First-principles data

We ran r2SCAN on the yttrium gold silicide YAuSi (P63mc, #186) and found that its volume per atom is 20.6 Å³/atom. Measurements on it find a volume of 20.03 Å³/atom (diffraction).
We ran PBEsol on ordered AlAs0.75Sb0.25 (I-42m, #121) and found that its volume per atom is 24.4 Å³/atom.